Computed values

## DyGe2Mn2 [I4/mmm, No. 139]
r²SCAN results
shear modulus of elasticity: 51.5 GPa
Young's modulus: 129 GPa
Poisson ratio (ν): 0.25
D_calc: 7.72 g/cm³
hydrostatic bulk modulus: 86.4 GPa
A_U: 0.00

## cubic germanium(II) selenide
r2SCAN+rVV10 results
shear modulus of elasticity: 51 GPa
Young's modulus: 122 GPa

## C3Ti5V [C2/m, No. 12]
r²SCAN results
shear modulus of elasticity: 120 GPa
Young's modulus: 301 GPa

## CaO6W2 [C2/m, No. 12]
r2SCAN+U results
shear modulus of elasticity: 47.8 GPa
Young's modulus: 125 GPa
Poisson ratio (ν): 0.31
D_calc: 7.02 g/cm³
hydrostatic bulk modulus: 93.6 GPa
A_U: 1.1

## Ba3Pb4Ge2 [P-3m1]
r²SCAN results
shear modulus of elasticity: 20 GPa
Young's modulus: 50 GPa

## Hf3Te4S2 [P3m1]
r2SCAN+rVV10 results
shear modulus of elasticity: 21.9 GPa
Young's modulus: 53.1 GPa
Poisson ratio (ν): 0.21
D_calc: 7.34 g/cm³
hydrostatic bulk modulus: 26.8 GPa
A_U: 2.5

## Au2NbZn [P4/mmm, No. 123]
r²SCAN results
shear modulus of elasticity: 48.8 GPa
Young's modulus: 133 GPa
Poisson ratio (ν): 0.36
D_calc: 13.9 g/cm³
hydrostatic bulk modulus: 160 GPa
A_U: 1.1

## TlBaAsO4 [Pnma]
r²SCAN results
shear modulus of elasticity: 23 GPa
Young's modulus: 60 GPa

## MgAu4Zn2Ga [R-3m]
r²SCAN results
shear modulus of elasticity: 15.3 GPa
Young's modulus: 44.0 GPa
Poisson ratio (ν): 0.44
D_calc: 12.9 g/cm³
hydrostatic bulk modulus: 114 GPa
A_U: 7.4

## Ti3C2N [Immm]
r²SCAN results
shear modulus of elasticity: 214 GPa
Young's modulus: 511 GPa

## Al3MnTi2 [P6_3/mmc, No. 194]
r²SCAN results
shear modulus of elasticity: 95.9 GPa
Young's modulus: 225 GPa
Poisson ratio (ν): 0.17
D_calc: 4.11 g/cm³
hydrostatic bulk modulus: 114 GPa
A_U: 0.01

## Ag3Ba4Si20 [R3c, No. 161]
r²SCAN results
shear modulus of elasticity: 40 GPa
Young's modulus: 102 GPa

## Br4K2Sn [P2_12_12, No. 18]
r2SCAN+rVV10 results
shear modulus of elasticity: 7.5 GPa
Young's modulus: 19.4 GPa
Poisson ratio (ν): 0.29
D_calc: 3.54 g/cm³
hydrostatic bulk modulus: 15.5 GPa
A_U: 0.61

## K2B4O7 [P-1]
r²SCAN results
shear modulus of elasticity: 24.8 GPa
Young's modulus: 63.3 GPa
Poisson ratio (ν): 0.28
D_calc: 2.50 g/cm³
hydrostatic bulk modulus: 46.2 GPa
A_U: 1.5

## MgGaCrO4 [P4122]
r2SCAN+U results
shear modulus of elasticity: 82.2 GPa
Young's modulus: 215 GPa
Poisson ratio (ν): 0.31
D_calc: 4.80 g/cm³
hydrostatic bulk modulus: 186 GPa
A_U: 0.65

## AlPt4Si3Sr2 [P-4m2, No. 115]
r²SCAN results
shear modulus of elasticity: 37.0 GPa
Young's modulus: 101 GPa
Poisson ratio (ν): 0.36
D_calc: 9.53 g/cm³
hydrostatic bulk modulus: 122 GPa
A_U: 1.9

## Sc2SnC [R-3m]
r²SCAN results
shear modulus of elasticity: 65.3 GPa
Young's modulus: 161 GPa
Poisson ratio (ν): 0.23
D_calc: 5.01 g/cm³
hydrostatic bulk modulus: 99.5 GPa
A_U: 0.17

## F8Mn3O [Cc, No. 9]
r2SCAN+U results
shear modulus of elasticity: 37.1 GPa
Young's modulus: 84.9 GPa
Poisson ratio (ν): 0.14
D_calc: 3.90 g/cm³
hydrostatic bulk modulus: 34.1 GPa
A_U: 2.2

## CuF5In [C2/c, No. 15]
r²SCAN results
shear modulus of elasticity: 32.1 GPa
Young's modulus: 84.9 GPa
Poisson ratio (ν): 0.32
D_calc: 4.86 g/cm³
hydrostatic bulk modulus: 74.1 GPa
A_U: 3.6

## potassium hydrogen disilicate [C2/m, No. 12]
r²SCAN results
shear modulus of elasticity: 17 GPa
Young's modulus: 43 GPa

## zinc metagermanate [C2/c, No. 15]
r²SCAN results
shear modulus of elasticity: 49 GPa
Young's modulus: 127 GPa

## CaLaZn4 [Imm2, No. 44]
r²SCAN results
shear modulus of elasticity: 21.1 GPa
Young's modulus: 55.6 GPa
Poisson ratio (ν): 0.31
D_calc: 5.65 g/cm³
hydrostatic bulk modulus: 49.2 GPa
A_U: 0.90

## AlCoGd3S7 [P6_3, No. 173]
r²SCAN results
shear modulus of elasticity: 35.9 GPa
Young's modulus: 91.1 GPa
Poisson ratio (ν): 0.27
D_calc: 5.20 g/cm³
hydrostatic bulk modulus: 65.1 GPa
A_U: 0.07

## SrB4Se7 [Pmn21]
r²SCAN results
shear modulus of elasticity: 40.9 GPa
Young's modulus: 98.5 GPa
Poisson ratio (ν): 0.20
D_calc: 4.89 g/cm³
hydrostatic bulk modulus: 55.2 GPa
A_U: 0.15

## Ba3Gd2O7 [I4/mmm, No. 139]
r²SCAN results
shear modulus of elasticity: 49 GPa
Young's modulus: 126 GPa

## In4La5Y2 [P2/m, No. 10]
r²SCAN results
shear modulus of elasticity: 22.5 GPa
Young's modulus: 57.7 GPa
Poisson ratio (ν): 0.28
D_calc: 6.52 g/cm³
hydrostatic bulk modulus: 43.6 GPa
A_U: 0.39

## cinnabar-type mercury(II) selenide
r2SCAN+rVV10 results
shear modulus of elasticity: 14 GPa
Young's modulus: 36 GPa
measured: HgSe (F-43m): shear modulus 14.8 GPa (isotropic average of measured elastic constants)

## Y4Ni3Al [Pmm2]
r²SCAN results
shear modulus of elasticity: 24 GPa
Young's modulus: 64 GPa

## PSc4Se3 [Cmmm, No. 65]
r²SCAN results
shear modulus of elasticity: 54.8 GPa
Young's modulus: 136 GPa
Poisson ratio (ν): 0.24
D_calc: 4.64 g/cm³
hydrostatic bulk modulus: 88.7 GPa
A_U: 0.62

## Cl3Cu3GdH6O6 [P-3m1, No. 164]
r²SCAN results
shear modulus of elasticity: 28.0 GPa
Young's modulus: 73.4 GPa
Poisson ratio (ν): 0.31
D_calc: 4.11 g/cm³
hydrostatic bulk modulus: 64.2 GPa
A_U: 0.91

## Ga2HfZn [P4/mmm, No. 123]
r²SCAN results
shear modulus of elasticity: 72 GPa
Young's modulus: 178 GPa

## Co3Mn4 [R-3, No. 148]
r²SCAN results
shear modulus of elasticity: 105 GPa
Young's modulus: 260 GPa